First-principles data

GGA-PBEsol gives CaF2-type Ga2Pt (-3% equibiaxial strain in (110), other strain components zero) a λe-ph of 0.732 and a conduction-electron mean free path at 300 K of 7.406 nm.
GGA-PBEsol gives rock-salt titanium nitride (Fm-3m) (under biaxial strain of +1% in the (110) plane) a λe-ph of 0.700 and a conduction-electron mean free path at 300 K of 4.057 nm.
r²SCAN predicts that rock-salt SnAs (Fm-3m) (at 3 GPa) has a λe-ph of 0.455 and a conduction-electron mean free path at 300 K of 13.06 nm. Measurements on SnAs (Fm-3m) at ambient pressure find an electron–phonon coupling constant of 0.62 (by McMillan's formula, from transport and heat capacity measurements).
GGA-PBEsol predicts that L12 ZrIr3 (Pm-3m) has a λe-ph of 0.394 and a conduction-electron mean free path at 300 K of 10.36 nm.
GGA-PBEsol predicts that ε-tantalum nitride (P-62m) (sheared by +4.5% between the [11-20] and [1-100] axes) has a λe-ph of 0.117 and a conduction-electron mean free path at 300 K of 31.28 nm.
r²SCAN gives CsCl-type AgSc a λe-ph of 0.380 and a conduction-electron mean free path at 300 K of 5.446 nm.
r²SCAN predicts that AlB2-type scandium diboride (under biaxial strain of +1.6% in the (10-10) plane) has a λe-ph of 0.335 and a conduction-electron mean free path at 300 K of 12.14 nm.
GGA-PBEsol gives MoWC2 (Imm2) a λe-ph of 0.164 and a conduction-electron mean free path at 300 K of 23.48 nm.